First-principles data

With r2SCAN+rVV10, we obtain for potassium sodium thallium bromide (KNaTl2Br8) (space group I-4, no. 82) a V/N of 32.9 A^3/atom. Calculations on Sr2MgCu6Zn (space group C2/m) with DFT-r2SCAN yield a zz component of the Sr electric-field-gradient tensor in its principal axis system of -1.85 ×10²¹ V/m², an EFG asymmetry parameter η at the Sr site of 0.92, a magnitude of the Sr quadrupole coupling constant of 13.7 MHz, a highest nuclear quadrupole resonance frequency of strontium of 2.11 MHz, a zz component of the Mg electric-field-gradient tensor in its principal axis system of -2.93 ×10²¹ V/m² and an EFG asymmetry parameter η at the Mg site of 0.12. Calculations on cadmium niobium oxide (CdNb2O6) (space group C2/m, no. 12) (biaxially strained by -2.4% in the (001) plane) with DFT (LDA) yield a total energy per atom referenced to zero strain of 11.22 meV/atom and an average in-plane stress (tensile positive) of -5.863 GPa. Calculations on β-SeO2 (biaxially strained by -0.8% in the (001) plane) with optB88-vdW yield a calculated bandgap energy of 3.49 eV. Calculations on Sr4MgIn2 (space group R-3m) with DFT-r2SCAN yield a magnitude of the In quadrupole coupling constant of 27.0 MHz and a highest nuclear quadrupole resonance frequency of indium of 4.51 MHz. With DFT-r2SCAN, we obtain for CaLa6In5 (space group Immm) a density of states at the Fermi level of 0.77 per eV per atom. Calculations on free holes in NaBC6H3F5 (space group P2_1, no. 4) with HSE06 + SOC yield a highest power factor normalised by the relaxation time at 300 K of 13 ×10¹⁰ W/(m K² s), a highest power factor normalised by the relaxation time at 600 K of 17 ×10¹⁰ W/(m K² s) and a highest power factor normalised by the relaxation time at 900 K of 16 ×10¹⁰ W/(m K² s). When unstrained V4O9 (Pnma) is measured, the volume is 11.76 Å³/atom (diffraction). With HISS, we obtain for vanadium oxide (V4O9) (space group Pnma, no. 62) (+0.5% strain applied along the [010] axis) a V/N of 11.7 A^3/atom. Calculations on TiC(100)/antimonene monolayer with r2SCAN+rVV10 yield a Wad (unrelaxed) of 0.574 J m⁻², an interlayer distance of 2.807 Å, a WF of the contact of 4.631 eV and a vacuum-level shift ΔE_vac upon sheet adsorption of -0.329 eV. Calculations on InSe2O5F (space group C222_1, no. 20) (300 K) with DFT-r2SCAN yield an a-axis phonon thermal conductivity κph of 1.6 W/m-K, a lattice thermal conductivity along [010] of 1.3 W/m-K and a c-axis phonon thermal conductivity kph of 1.5 W/m-K. With DFT (LDA), we obtain for Sr4Zn intermetallic (space group Pm-3m, no. 221) an enthalpy of formation of 0.02 eV per atom. With DFT-r2SCAN, we obtain for AgHf2TeO8 (space group Cmmm) (at 300 K) a κ_lat of 13 W/m-K, a κL (isotopically pure) of 13 W/m-K, a lattice thermal conductivity κL for 100 nm grains of 8.6 W/m-K, a lattice heat diffusivity of 5.1 mm²/s, a ρc_v of 2.57 MJ/(m³ K) and a heat-capacity-weighted anharmonic phonon linewidth as a percentage of frequency of 1.4. With DFT-r2SCAN, we obtain for CsRbRe2O8 (space group R-3m) a magnitude of the Rb quadrupole coupling constant of 25.0 MHz, a highest nuclear quadrupole resonance frequency of rubidium of 12.5 MHz, a zz component of the Re electric-field-gradient tensor in its principal axis system of -0.24 ×10²¹ V/m², a magnitude of the Re quadrupole coupling constant of 11.4 MHz and a highest nuclear quadrupole resonance frequency of rhenium of 3.42 MHz. Calculations on zirconium nickel silicide (Zr6Ni16Si7) (space group Fm-3m, no. 225) with DFT-r2SCAN yield a resistivity temperature coefficient α at 300 K of 0.39 % per K, an electrical resistivity at 77 K of 7.5 μΩ-cm, a 8 nm wire resistivity at 300 K along the best of three axes of 100 μΩ-cm, a current-weighted MFP at 300 K of 4.1 nm, a Drude relaxation time at 300 K of 20 fs and a Wiedemann–Franz estimate of κe at T = 300 K of 10 W/m-K. With DFT-PBEsol, we obtain for ZrRhPdAu intermetallic (space group Pmmm, no. 47) (+1.6% strain applied along the [010] axis) a frequency of the lowest Γ-point optical mode (negative values denote imaginary frequencies) of 121.0 cm^-1. With DFT-r2SCAN, we obtain for Pb2Hg4Se3S3 (space group P1) (+3% biaxial strain in the (001) plane, other dimensions held) (remark: without LO-TO splitting) a highest phonon wavenumber at q = 0 (without LO–TO splitting) of 251 cm^-1.